According to PBEsol+DMFT, VW3N4 (space group Amm2) has a linear specific heat coefficient γ of 11.560 mJ/(mol K²). According to r2SCAN meta-GGA, OsRu3Se8 (space group R-3) has a linear CTE α_avg (300 K) of 7.280 ×10⁻⁶ K⁻¹, a Grüneisen γ(300 K) of 1.581, a C_p(300 K) of 277.9 J/(mol K) and an entropy at 298.15 K of 328.4 J/(mol K). At the r2SCAN meta-GGA level, PtIn4Ga (space group I41/amd) shows a cohesive energy (E_coh) of 3.34 eV/atom, a total density of states (TDOS) at E_F of 0.34 per eV per atom, a band-structure Sommerfeld coefficient γ_band of 4.80 mJ/(mol K²), a ρ of 8.70 g/cm3 and a ΔH_f (incl. SOC) of -0.312 eV/atom. According to PBEsol+DMFT, ZrCo3Al2 (space group P4/mmm, #123) has a linear specific heat coefficient γ of 10.950 mJ/(mol K²). At the r2SCAN meta-GGA level, Sc9Ga3O2 (space group P-3m1, #164) shows a convex hull distance ΔE_hull of 23 meV atom⁻¹, a cohesive energy (E_coh) of 4.87 eV/atom, a total density of states (TDOS) at E_F of 0.51 per eV per atom, a band-structure Sommerfeld coefficient γ_band of 16.9 mJ/(mol K²) and a ρ of 4.31 g/cm3. At the r2SCAN meta-GGA level, TiAg3Zn12 (space group P4/mmm, #123) shows a convex hull distance ΔE_hull of 32 meV atom⁻¹, a cohesive energy (E_coh) of 1.99 eV/atom, a total density of states (TDOS) at E_F of 0.28 per eV per atom, a band-structure Sommerfeld coefficient γ_band of 10.6 mJ/(mol K²) and a ρ of 8.11 g/cm3. At the r2SCAN meta-GGA level, rhombohedral BaTiO3 (space group R3m) shows a volume V at room temperature of 13.16 Å3/atom, a ρ(300 K) of 5.89 g/cm3, a bulk modulus without zero-point or thermal effects of 115 GPa, an incompressibility at 0 K of 112 GPa, an incompressibility at room temperature of 108 GPa and an isobaric heat capacity at room temperature of 101.5 J/(mol K). As measured, it has a volume of 12.84 Å³/atom (diffraction) and a bulk modulus of 124 GPa (rhombohedral perovskite, 175 K, high-pressure neutron powder diffraction). As measured, BaTiO3 (perovskite, P4mm) has a density of 6.02 g/cm³. As measured, BaTiO3 (tetragonal, P4mm) has a heat capacity of 102 J/(mol K). At the r2SCAN+rVV10 level, GaAsSe glass (atomic ratio Ga:As:Se = 17:48:35) (remark: a learned potential made the glass; the alloy has partly unmixed) shows a phonon contribution to the entropy at room temperature of 4.63 k_B per atom and a phonon zero-point energy of 28.2 meV atom⁻¹. At the r2SCAN+rVV10 level, C:H glass (93 at.% C and 7 at.% H, ρ = 2.508 g/cm³) (remark: a learned potential made the glass) shows a phonon contribution to the entropy at room temperature of 0.585 k_B per atom and a phonon zero-point energy of 175 meV atom⁻¹. According to r2SCAN meta-GGA, Ti5Au2Al (space group I4/mmm, #139) has a convex hull distance ΔE_hull of 78 meV atom⁻¹, a cohesive energy (E_coh) of 4.61 eV/atom, a total density of states (TDOS) at E_F of 0.49 per eV per atom, a band-structure Sommerfeld coefficient γ_band of 9.28 mJ/(mol K²), a ρ of 8.17 g/cm3 and a ΔH_f (incl. SOC) of -0.392 eV/atom. At the r2SCAN meta-GGA level, Hf2Co (space group C2/m, #12) shows a convex hull distance ΔE_hull of 86 meV atom⁻¹, a cohesive energy (E_coh) of 6.01 eV/atom, a total density of states (TDOS) at E_F of 0.72 per eV per atom, a band-structure Sommerfeld coefficient γ_band of 5.13 mJ/(mol K²), a ρ of 12.78 g/cm3 and a ΔH_f (incl. SOC) of -0.197 eV/atom. According to Eliashberg theory (on r2SCAN's linear response, with PBEsol's spin-orbit correction), rock-salt ThN (space group Fm-3m) has a Sommerfeld constant from r2SCAN with any spin-orbit coupling correction included of 4.42 mJ/(mol K²), a superconducting transition temperature from anisotropic Eliashberg theory in r2SCAN, including any correction for spin-orbit coupling of 9.1 K, an EPC constant λ of 0.798, a T_c (iso. Eliashberg, r2SCAN, incl. any SOC correction) of 8.3 K, a relative width of the superconducting gap distribution on the Fermi surface in r2SCAN, with any spin-orbit coupling correction of 35 % and a defect-free London length λ_L calculated with r2SCAN, including the spin-orbit correction if any of 39 nm. Experimentally, ThN (Fm-3m) has a Sommerfeld coefficient of 3.12 mJ/(mol K²). At the PBEsol+DMFT at 600 K with a fixed double counting level, VTcGa (space group P4/mmm) (double counting: fixed, bands: pbesol, kelvin: 600) shows a magnetic-ion contribution to the states at the poorer edge of the DMFT gap (0 if there is no gap or a wide band sets it) of 0.00 % and an electronic heat capacity coefficient by DMFT of 11.49 mJ/(mol K²). At the r2SCAN meta-GGA level, zinc-blende aluminum phosphide (AlP) (space group F-43m, #216) shows a constant-volume heat capacity at 50 K of 5.0 J/(mol K), a constant-volume heat capacity at 100 K of 16.0 J/(mol K), a constant-volume heat capacity at 200 K of 33.2 J/(mol K), a constant-volume heat capacity at 298 K of 40.8 J/(mol K), a constant-volume heat capacity at 600 K of 47.4 J/(mol K) and a constant-volume heat capacity at 1000 K of 49.0 J/(mol K). When AlP (F-43m) is measured, the heat capacity is 42 J/(mol K) (zincblende, 298.15 K). At the PBEsol+DMFT level, TiVC (space group R3m) shows a linear specific heat coefficient γ of 7.890 mJ/(mol K²). According to PBEsol+DMFT, Sc5Co4In (space group P4/mmm, #123) has a linear specific heat coefficient γ of 27.32 mJ/(mol K²). According to r2SCAN meta-GGA, Cu2Sb:In (4 In_Sb per 8 Sb sites) (remark: it fails the test of stability) has a volume change relative to the constituent elements of -8.64 %, an enthalpy of formation of 0.0260 eV/atom and a formation energy relative to competing phases of 0.11 eV/atom. At the r2SCAN+rVV10 level, RbSeH (space group P2_1/m, #11) shows a vib. entropy (50 K) of 27.6 J/(mol K), a vib. entropy (100 K) of 57.3 J/(mol K), a vib. entropy (200 K) of 95.1 J/(mol K), a vib. entropy (298 K) of 119.7 J/(mol K), a vib. entropy (600 K) of 165.0 J/(mol K) and a vib. entropy (1000 K) of 199.8 J/(mol K). At the PBEsol+DMFT level, Hf2Nb2B3 (space group C2/m, #12) (-1% biaxial strain in the (001) plane) shows a linear specific heat coefficient γ of 6.664 mJ/(mol K²). According to PBEsol+DMFT, LuMoO4 (space group C2/c) has a linear specific heat coefficient γ of 40.302 mJ/(mol K²). At the r2SCAN+rVV10 level, Zr2GeSiTe2 (space group P-4m2) shows a convex hull distance ΔE_hull of 4 meV atom⁻¹, a cohesive energy (E_coh) of 5.22 eV/atom, a total density of states (TDOS) at E_F of 0.19 per eV per atom, a band-structure Sommerfeld coefficient γ_band of 2.76 mJ/(mol K²), a ρ of 6.60 g/cm3 and a ΔH_f (incl. SOC) of -0.910 eV/atom. At the r2SCAN meta-GGA level, ordered Mg0.75Hg0.25Te (space group P-43m, #215) shows a Grüneisen γ(300 K) of 0.575, a C_p(300 K) of 47.56 J/(mol K) and an entropy at 298.15 K of 83.42 J/(mol K). According to r2SCAN meta-GGA, Pt5Al3 (space group Pbam, #55) has a vib. entropy (50 K) of 37.6 J/(mol K), a vib. entropy (100 K) of 104.8 J/(mol K), a vib. entropy (200 K) of 210.4 J/(mol K), a vib. entropy (298 K) of 281.6 J/(mol K), a vib. entropy (600 K) of 416.0 J/(mol K) and a vib. entropy (1000 K) of 516.8 J/(mol K). According to PBEsol+DMFT, Ti2FeCoSb2 (space group R3m, #160) has a linear specific heat coefficient γ of 35.778 mJ/(mol K²). According to r2SCAN meta-GGA, Y8C3OS4 (space group R-3m) has a convex hull distance ΔE_hull of 11 meV atom⁻¹, a cohesive energy (E_coh) of 6.26 eV/atom, a total density of states (TDOS) at E_F of 0.21 per eV per atom, a band-structure Sommerfeld coefficient γ_band of 7.8 mJ/(mol K²) and a ρ of 4.99 g/cm3. According to r2SCAN+DMFT at 600 K with a fixed double counting, LaNi2Al3 (space group Cmcm) has a magnetic-ion contribution to the states at the poorer edge of the DMFT gap (0 if there is no gap or a wide band sets it) of 0.00 % and an electronic heat capacity coefficient by DMFT of 7.2 mJ/(mol K²). At the r2SCAN meta-GGA level, Ca2Zn5Ga (space group Cmcm, #63) shows a convex hull distance ΔE_hull of 34 meV atom⁻¹, a cohesive energy (E_coh) of 2.12 eV/atom, a total density of states (TDOS) at E_F of 0.48 per eV per atom, a band-structure Sommerfeld coefficient γ_band of 9.12 mJ/(mol K²) and a ρ of 5.09 g/cm3. At the r2SCAN meta-GGA level, glassy CoNbHfSi (atomic ratio Co:Nb:Hf:Si = 65:20:10:5) (remark: a learned potential made the glass) shows a phonon contribution to the entropy at room temperature of 3.84 k_B per atom and a phonon zero-point energy of 33.7 meV atom⁻¹. At the r2SCAN meta-GGA level, BaMgSbF (space group P4/nmm, #129) shows a lowest ω_opt(Γ) (< 0 if imaginary) of 64.41 cm-1, a linear CTE α_avg (300 K) of 15.45 ×10⁻⁶ K⁻¹, a Grüneisen γ(300 K) of 1.280, a C_p(300 K) of 96.08 J/(mol K) and an entropy at 298.15 K of 144.52 J/(mol K). According to r2SCAN meta-GGA, SrAu2Ga2 (space group P4/nmm, #129) has a vib. entropy (50 K) of 44.5 J/(mol K), a vib. entropy (100 K) of 103.0 J/(mol K), a vib. entropy (200 K) of 179.5 J/(mol K), a vib. entropy (298 K) of 227.5 J/(mol K), a vib. entropy (600 K) of 313.5 J/(mol K) and a vib. entropy (1000 K) of 377.0 J/(mol K). According to r2SCAN+rVV10, LaSc4Te6 (space group Cmcm, #63) has a convex hull distance ΔE_hull of 38 meV atom⁻¹, a cohesive energy (E_coh) of 4.77 eV/atom, a total density of states (TDOS) at E_F of 0.50 per eV per atom, a band-structure Sommerfeld coefficient γ_band of 13.0 mJ/(mol K²), a ρ of 5.88 g/cm3 and a ΔH_f (incl. SOC) of -1.480 eV/atom. According to r2SCAN meta-GGA, CaLaPd2Cu2 (space group P-3m1) has a convex hull distance ΔE_hull of 51 meV atom⁻¹, a cohesive energy (E_coh) of 4.16 eV/atom, a total density of states (TDOS) at E_F of 0.30 per eV per atom, a band-structure Sommerfeld coefficient γ_band of 4.26 mJ/(mol K²) and a ρ of 6.89 g/cm3.